First-principles data

TiBaLi2O4 [I-42m, no. 121], -0.75% uniaxial strain along [001] | HSE06 | computed minimum vertical band gap 6.298 eV
GeO2 [I-4m2] | r²SCAN+D3(BJ) | static relative permittivity 4.7 [observed: GeO2 (P42/mnm): static permittivity = 14.5 (single crystal, in the basal plane, infrared reflectance)]
In6PdBa [P4/mmm, no. 123] | r²SCAN | total magnetic moment per atom 0.00 μB/atom
Ba4MnSn3O12 [Im-3m] | r²SCAN+U shifted to the HSE06 gap | refractive index in the long-wavelength limit 2.15 | high-frequency dielectric constant ε∞ 4.61 | optical constant n at 589 nm 2.25 | Abbe number 13 | threshold energy for direct absorption of 1 per micrometer 3.07 eV | computed optical absorption onset relative to Eg 0.41 eV
Ba3NiSb2O9 [P-3m1] | r²SCAN+U | cell volume per atom 13.6 Å^3/atom [observed: Ba3NiSb2O9 (P63mc): volume = 14.15 Å³/atom (diffraction)]
Ag6SbF12 [R-3] | r²SCAN | Vzz(Ag) -5.40 ×10²¹ V/m² | (Vxx − Vyy)/Vzz at the Ag site 0.83 | Vzz(Sb) 0.30 ×10²¹ V/m² | (Vxx − Vyy)/Vzz at the Sb site 0.00 | Sb quadrupolar coupling constant CQ (absolute value) 3.92 MHz | highest ν_NQR(Sb) 1.18 MHz
TiTa2Sr3O9 [P-3m1, no. 164], neutral titanium-on-strontium antisite defect (site 2 of 2), 45-atom cell | MS-PBEl | density of states within about 0.4 eV of the Fermi energy 0.258 states/eV per atom
CsCl-type FeSi, (110) surface, 5.8 Å film | WC (remark: doubtful: it includes the strain energy of another functional's geometry) | specific surface energy 2.13 J m⁻²
CoCa2BaF8 [P2/m, no. 10] | r²SCAN+U shifted to the HSE06 gap | threshold energy for direct absorption of 1 per micrometer 6.46 eV | computed optical absorption onset relative to Eg 0.87 eV | threshold energy for direct absorption of 10 per micrometer 8.63 eV | direct absorption coefficient at 589 nm 0.00 per μm | theoretical maximum power conversion efficiency of a 0.5 μm thick solar cell from direct absorption 0.0 %
ZnMgSe2 [Pmc21, no. 26], holes | HSE06 + spin-orbit coupling | S at carrier concentration 1e+18 cm⁻³ and T = 900 K 697 μV K⁻¹ | S at carrier concentration 1e+19 cm⁻³ and T = 900 K 499 μV K⁻¹ | S at carrier concentration 1e+20 cm⁻³ and T = 900 K 303 μV K⁻¹ | S at carrier concentration 1e+21 cm⁻³ and T = 900 K 132 μV K⁻¹
amorphous Se0.7Si0.25As0.05 | r²SCAN+rVV10 (remark: a learned potential made the glass) | electronic dielectric constant 4.95 | static dielectric constant κ 6.30
PdScSi [Pnma, no. 62], (001) surface, 3.7 Å film | r²SCAN+SOC | work function Φ 3.29 eV